DFT results

* TlSrF₅ (C2/c, no. 15): DFT-r2SCAN hole mass (normal to the bc plane) 1.0 m_e, hole mass (along b) 1.4 m_e
* Hf₅GaSb₃ (P6₃/mcm, no. 193): DFT-r2SCAN mean phonon frequency (Hf) 115 cm-1, mean phonon frequency (Ga) 195 cm-1, mean phonon frequency (Sb) 143 cm-1
* VNi₃Ir (Cm, no. 8): r²SCAN + SOC magnetic anisotropy constant 1.54 MJ/m³, magnetic anisotropy energy 0.19 meV per magnetic atom, magnetic anisotropy field 13 T, magnetic hardness parameter 4.53, bound on the energy product 19 kJ/m³, spin magnetisation 0.31 T
* monoclinic WP₂, +3% equibiaxial strain in (100), other strain components zero: DFT (LDA) computed band gap 0.00 eV [lab value: unstrained WP2 (Cmc21): band gap = 0 eV (a metal, no gap)]
* Na₄CuCl₅ (P3m1, no. 156): DFT-HSE06 computed least direct gap 3.50 eV
* hexagonal SrAg₅(0001)/cubic PbS(100) Schottky contact: r²SCAN+rVV10 with HSE06 band edges (remark: this method failed a lab check: a barrier's change between two metals on one substrate) hole barrier 0.796 eV
* DyBi₂O₄Cl (P4/mmm, no. 123): r²SCAN + SOC undoped carriers of each sign (900 K) 2.1e+15 per cm³
* Mg₂ScTi₃S₈ (R-3m, no. 166), selenium replacing sulfur (next to 1 Mg and 3 Ti), 1 of 16 replaced: mBEEF (remark: doubtful: it includes the strain energy of another functional's geometry) substitution energy 0.49 eV
* ZrN on top of GaAs(100): r²SCAN with HSE06 band edges (remark: this method failed a lab check: a barrier's change between two contacts on one III–V crystal; this method failed a lab check: a barrier's change between two nitrides or other such compounds on Si or Ge) electron barrier 0.539 eV, hole barrier 0.686 eV [lab value: ZrN on GaAs: Schottky barrier for electrons = 0.92 eV (n-type, after 900 C 10 s anneal, I-V)]
* zinc-blende CdTe (F-43m): r²SCAN and r²SCAN+rVV10 largest Pockels coefficient 6.51 pm/V, largest n3r 133 pm/V, largest n3r over the permittivity along the field 12.8 pm/V, refractive index 2.736 [lab value: refractive index = 2.75 (zincblende, at 1400 nm, 300 K)]
* MoNiGe (Imma): PET-OMat-S (machine-learned potential) shear modulus (Hill average) 83.61 GPa, Young's modulus (Hill average) 219.5 GPa, Poisson's ratio (Hill average) 0.313, longitudinal speed of sound in a polycrystal 5.701 km/s, transverse speed of sound in a polycrystal 2.976 km/s, elastic Debye temperature 418.1 K
* CaMnO₂ (R-3m, no. 166): r²SCAN+U nearest neighbours (Mn–O) 2.27 Å, nearest neighbours (Ca–O) 2.35 Å